{"compound": "NiPdCl4", "space_group": "P21/m, #11", "method": "r2SCAN+U+rVV10", "volume [Å³/atom]": 21}
{"compound": "wurtzite magnesium monoxide", "space_group": "P63mc, #186", "measured": "MgO (Fm-3m): volume 9.34 Å³/atom (296 K, diffraction)", "method": "GGA-PBEsol", "volume [Å³/atom]": 12}